1. Pd6LaTe2 (I4mm): r2SCAN electric field gradient (EFG) Vzz at lanthanum nuclei -1.59 ×10²¹ V/m², La-site field-gradient asymmetry parameter 0.00, absolute value of the nuclear quadrupole coupling constant of lanthanum 7.90 MHz, maximum lanthanum nuclear quadrupole resonance (NQR) frequency 1.69 MHz
2. ordered WSe0.5STe0.5 (Cm), +1% uniaxial strain along [001]: rVV10 frequency of the lowest Γ-point optical mode (negative values denote imaginary frequencies) 19.89 cm-1
3. Sr2Rh3CuBi4 (P-4m2): r²SCAN+rVV10 volume-normalized absorption cross section of a small nanosphere in water (400–700 nm) 26 μm²/μm³, volume-normalized absorption cross section of a small nanosphere in water (700–1350 nm) 7.4 μm²/μm³
4. a-Si0.51La0.41Al0.08O1.53N0.15: a learned potential mass density ρm 4.290 g/cm^3, total atomic number density 69.219 atoms/nm³, mean cation coordination number 5.345
5. BiInS3 (Pnma): r²SCAN+rVV10 shear modulus G 20.3 GPa, modulus of elasticity 52.6 GPa, lateral contraction ratio ν 0.30, D_calc 5.84 g/cm^3, incompressibility K 43.1 GPa, universal elastic anisotropy (AU) 0.69
6. TaNbCAs (P-3m1): r2SCAN number of 4s electrons per arsenic atom in filled states 1.5, As 4s-band center vs. EF (occupied states) -12.19 eV, number of 4p electrons per arsenic atom in filled states 3.6, As 4p-band center vs. EF (occupied states) -4.24 eV
7. Ge2AsP (I41md): PBEsol heat of formation 0.01 eV per atom
8. Al2Cu3Mg2 (R-3m): r2SCAN average atomic basin volume of magnesium from Bader analysis 7.2 Å³, average atomic basin volume of copper from Bader analysis 24.4 Å³, average atomic basin volume of aluminum from Bader analysis 10.6 Å³
9. Y4CS2 (Cmmm), (110) face, terminated by half a plane of S, with 2 Y beneath: r2SCAN electron work function 4.19 eV
10. Pd (100) on top of ZrSiO4 (110): r²SCAN+rVV10 closest atomic contact across the interface 2.15 Å, interface dipole 0.01 eV
11. W2CrLiO8 (C2/c): r²SCAN+U phonon cutoff frequency 932 cm-1, highest LO phonon frequency at Γ 927 cm-1, average phonon wavenumber 409 cm-1, Debye temperature from the first moment of the phonon density of states 784 K, maximum phonon gap 14 cm-1, vibrational zero-point energy 76.0 meV atom⁻¹
12. YLiOTe (P4/nmm): r2SCAN r²SCAN bandgap excluding SOC 2.07 eV
13. Sc2O3, Sc migration by the vacancy mechanism, bixbyite, charge -3: RPA+ on HSE06's orbitals (remark: not checked against measurements) E_mig for a single NN jump of 3.24 Å 2.94 eV
14. Ni7CaO12 (Im-3), point defect Va_O^0, O-rich: r²SCAN+U ΔEf without atomic relaxation 1.98 eV, net moment change 2 Bohr magnetons
15. a-Ge44S23Te22Se11: r²SCAN+rVV10 (remark: a learned potential made the glass; this method failed its lab check; its conductivities tend to be low) thermal conductivity (Allen-Feldman, 100 K) 0.157 W m⁻¹ K⁻¹, thermal conductivity (Allen-Feldman, 150 K) 0.167 W m⁻¹ K⁻¹, thermal conductivity (Allen-Feldman, 200 K) 0.172 W m⁻¹ K⁻¹, thermal conductivity (Allen-Feldman, 250 K) 0.174 W m⁻¹ K⁻¹, thermal conductivity (Allen-Feldman, 400 K) 0.177 W m⁻¹ K⁻¹, thermal conductivity (Allen-Feldman, 500 K) 0.177 W m⁻¹ K⁻¹
16. alpha-AgGaO2 (R-3m): revPBE+D3 stiffness matrix element C33 414 GPa, stiffness matrix element C44 11.1 GPa, stiffness matrix element C66 77.3 GPa
17. Bi2In2S5 (P-3m1), on the lattice of In2Bi2Se5: rVV10 DOS near EF (about ±0.2 eV) 0.269 states/eV per atom
18. TiZrAmEuO6 (F-43m): r²SCAN+U cell volume per atom 13.0 Å^3/atom
19. Ir4SrGe6 (I-42m): r2SCAN unscreened free-electron (Drude) plasma energy 2.98 eV, minimum unscreened ħω_p over polarizations 1.15 eV, lowest plasmon energy 18.44 eV, solar absorptance αs (opaque) 56 %, daylight transmission at 10 nm thickness 24 %, hyperbolic window width 0.10 eV
20. SrMg3Ag9 (C2/m): r2SCAN bulk resistivity times mean free path along the axis where the product is largest 14.4 ×10⁻¹⁶ Ω m²
21. Nb2Co3Mo (R-3m): PBEsol frequency of the lowest Γ-point optical mode (negative values denote imaginary frequencies) 83.26 cm-1
22. KAlMo2O8 (P-3m1), holes: r²SCAN + spin-orbit coupling Seebeck coefficient S at T = 900 K and doping concentration 1e+18 cm⁻³ 839 μV K⁻¹, Seebeck coefficient S at T = 900 K and doping concentration 1e+19 cm⁻³ 641 μV K⁻¹, Seebeck coefficient S at T = 900 K and doping concentration 1e+20 cm⁻³ 443 μV K⁻¹, Seebeck coefficient S at T = 900 K and doping concentration 1e+21 cm⁻³ 250 μV K⁻¹
23. V3B4 (Immm): PET-OMAD-S (machine-learned potential) cell volume per atom 8.3 Å^3/atom [experimental value: volume 8.62 Å³/atom (295 K, diffraction)]
24. TiCuAl2 (P4/mmm): SCAN calculated energy gap 0.00 eV
25. ZrTaP3O12 (R3c), at 300 K: r2SCAN CV/V 1.81 MJ/(m³ K)
26. Hf5Te4 (I4/m), (110) face, Te-terminated, with Hf beneath: r2SCAN electron work function 3.47 eV
27. HgGdCsTe3 (Cmcm): r²SCAN+rVV10 largest sphere-integrated spin magnetisation 7.02 Bohr magnetons, ΔE (lowest non-altermagnetic order minus lowest altermagnetic order) -0.9 meV per magnetic atom
28. CaWON2 (P1): r2SCAN (remark: signs depend on the cell's orientation) piezoelectric charge constant (d31) 2.6 pC/N, piezoelectric charge constant (d32) -7.9 pC/N, piezoelectric charge constant (d33) -19.9 pC/N, piezoelectric charge constant (d34) 16.2 pC/N, piezoelectric charge constant (d35) -21.0 pC/N, piezoelectric charge constant (d36) -10.0 pC/N
29. GaZnAgS3 (C222_1), (100) face: r2SCAN surface formation energy 0.55 J m⁻²
30. ordered Al0.75Ga0.25P0.5As0.5 (Amm2), -0.8% uniaxial strain along [100]: r2SCAN calculated minimum direct band gap 1.782 eV
31. Rh2MgSrN2 (P4/mmm): AM05 DOS near EF (about ±0.2 eV) 0.465 states/eV per atom
32. MoGaSbSe5 (P1): r²SCAN+rVV10 D_calc 5.54 g/cm^3, E_hull (compound itself excluded from the hull) 51 meV atom⁻¹, cohesion energy 3.71 eV per atom